1. stannite Cu₂CdSnTe₄, at 300 kelvin: r2SCAN+rVV10 κL,a 5.5 W/(m K), lattice thermal conductivity κl in the b direction 5.5 W/(m K), lattice thermal conductivity along the c axis 3.9 W/(m K)
2. orthorhombic Na₅FeCl₈ (Cmmm, no. 65): r2SCAN+U+rVV10 nearest-neighbour bond length d(Fe–Cl) 2.40 angstrom, nearest-neighbour bond length d(Na–Cl) 2.71 angstrom
3. B2 BaTe: r2SCAN+rVV10 volume 37 A^3/atom [lab value: BaTe (Fm-3m): volume 42.62 Å³/atom (diffraction)]
4. orthorhombic TlAgTe (Pnma, no. 62), Ag_{Tl}: r2SCAN+rVV10 with HSE06 band edges zero-phonon line energy E_ZPL for capture of a hole by the defect with charge -2 0.65 eV, dFC (hole capture, initial charge state -2) 0.12 eV, free-to-bound emission peak (radiative hole capture, initial q = -2) 0.53 eV, full width at half maximum of the emission band at 300 K for hole capture at charge -2 0.19 eV
5. hexagonal ZrMoS₂Te₂ (P6̄m2, no. 187): HSE calculated electronic band gap 0.0 eV
6. ceria (CeO₂) (Fm3̄m, no. 225), Znᵢ, in the growth environment that most promotes this defect: r2SCAN with HSE06 band edges (remark: further charges may be stable) defect formation energy ΔHD,q (q = +2, EF = EV) -2.92 eV, defect formation energy ΔHD,q (q = +1, EF = EV) 0.16 eV
7. monoclinic TiNi₃Si₂ (C2/m, no. 12), keeping the ZrNi₃Si₂ lattice: HSE calculated electronic band gap 0.0 eV
8. hexagonal HfTaNi₆ (P6̄m2, no. 187): r²SCAN electronic density of states N(EF) with SO coupling 0.40 per eV per atom, E_coh with spin-orbit coupling 5.53 eV per atom
9. triclinic Ge₈Se₇S (P1̄, no. 2): HSE06+SOC σ/τ (undoped, 900 K) 0.0028 ×10¹⁸ per Ω m s
10. orthorhombic KAlO₂ (Pna2₁, no. 33): GGA-PBEsol lowest Γ-point phonon frequency excluding acoustic modes (imaginary reported as negative) 67.61 cm^-1
11. α-Al2O3 (R-3c), interstitial Ru, in the growth that favours it most: r2SCAN with HSE06 band edges (remark: further charges may be stable) defect formation energy ΔHD,q (q = +2, EF = EV) 0.13 eV, defect formation energy ΔHD,q (q = +1, EF = EV) 5.62 eV, defect formation energy ΔHD,q (q = 0, EF = EV) 11.96 eV, defect formation energy ΔHD,q (q = -1, EF = EV) 18.58 eV
12. (101̄0)-oriented hexagonal ErAgPb surface (P6̄2m, no. 189), top layer Ag, then Pb: r²SCAN vacuum work function 4.1 eV
13. orthorhombic RhPt₃In (Cmcm, no. 63): r²SCAN EFG asymmetry parameter η at the Rh site 0.18, electric field gradient (EFG) Vzz at indium nuclei -1.09 ×10²¹ V/m², EFG asymmetry parameter η at the In site 0.83, magnitude of e²qQ/h at the In site 20.3 MHz, In NQR frequency ν_NQR (highest line) 3.19 MHz
14. tetragonal WFe₃Pt₁₂ (P4/mmm, no. 123): r²SCAN formation enthalpy -0.3 eV per atom
15. cubic WAlF₆ (Fm3̄m, no. 225): AM05 calculated electronic band gap 0.0 eV
16. (100)-oriented tetragonal C₄H₆AgN₃ surface (I4̄2d, no. 122), top layer 2 H, then NH₂ (out of C₂NH₂), 2 C, 2 C (out of C₂NH₂) and 2 H, from the bulk band edges: r2SCAN+rVV10 E_vac − E_VBM 5.6 eV
17. tetragonal V₂MnB₂ (P4/mbm, no. 127), isolated Cu solute atom: r²SCAN solution energy of Cu 0.90 eV, enthalpy of solution of Cu at saturation 1.25 eV, ΔV per Cu atom 1.3 Å3, ΔH_sol(saturation) − ΔH_sol(elemental reference) 0.36 eV
18. hexagonal GdNiAl (P6̄2m, no. 189): r²SCAN calculated electronic band gap 0.0 eV
19. amorphous Si35Ge29Se36: r²SCAN (remark: a learned potential made the glass) static relative permittivity 12.732
20. tetragonal LiBa₄CuO₄(CO₃)₂ (I4̄2m, no. 121): r²SCAN electronic contribution to the dielectric constant 3.65, vibrational part of the static dielectric constant 14.5, index of refraction 1.91, n_max − n_min 0.099, normal-incidence reflectivity from ε∞ 0.098, electronic contribution to the polarizability 28.4 Å³ per formula unit
21. hexagonal SrY₃ (P6̄m2, no. 187): r²SCAN ε2 at 3 eV excluding the intraband (Drude) term 7.5, ε2 at 5 eV excluding the intraband (Drude) term 2.8
22. rhombohedral Ni₂InSbO₆ (R3, no. 146): r2SCAN+U magnitude of e²qQ/h at the Sb site 24.8 MHz, Sb NQR frequency ν_NQR (highest line) 7.45 MHz
23. monoclinic C₄H₅CoN₉ (P2₁/c, no. 14): r2SCAN+rVV10 E above hull 290 meV/atom, cohesion energy 4.64 eV per atom, crystal density 2.03 g/cm^3
24. marcasite-type NaO₂: r²SCAN elastic stiffness C11 61.5 GPa, elastic stiffness C12 38.3 GPa, elastic stiffness C13 23.5 GPa, elastic stiffness C22 80.1 GPa, elastic stiffness C23 19.6 GPa, elastic stiffness C33 40.6 GPa
25. tetragonal Y₂PbO (I4̄2d, no. 122), neutral V_{Y}, Y-rich chemical potentials: r²SCAN defect formation energy 1.9 eV
26. triclinic Hf₃ZrO₈ (P1, no. 1): r²SCAN me* 2.60 m_e
27. a-In–Ga–Sn–Zn–O (19.4 at.% In, 7.5 at.% Ga, 7.1 at.% Sn, 5.6 at.% Zn and 60.3 at.% O): r2SCAN+rVV10 (remark: a learned potential made the glass) mean Born effective charge of gallium 3.00 e, mean Born effective charge of indium 3.27 e, mean Born effective charge of oxygen -2.10 e, mean Born effective charge of tin 4.01 e, mean Born effective charge of zinc 2.16 e
28. Pt4Cu3Ga2 (C2/m): r²SCAN bulk modulus 202 GPa
29. hexagonal ZrCl₂ (P6₃/mmc, no. 194), temperature: 300: r2SCAN+rVV10 lattice thermal conductivity along [001] at 300 K obtained by solving the BTE with r2SCAN force constants 1.30 W/(m K), increase in lattice thermal conductivity on isotopic purification at 300 K (dispersion-corrected r2SCAN) 9.9 %
30. monoclinic C₆H₄N₂O₂S₃ (P2₁/c, no. 14): r2SCAN+rVV10 2p-projected electron count per N site in the occupied bands 3.5, occupied N 2p band center relative to the valence band maximum -3.33 eV, 3p-projected electron count per S site in the occupied bands 3.0, occupied S 3p band center relative to the valence band maximum -3.95 eV
31. tetragonal Ba₄As₂O (001) with an A15 Nb₃Au (100) overlayer: r2SCAN+rVV10 with HSE06 band edges (remark: this method failed a lab check: a barrier's change between two metals on one substrate) n-type SBH 0.07 eV, p-type SBH 1.06 eV
32. hexagonal LaInGa (P6₃/mmc, no. 194): LDA volume 24 A^3/atom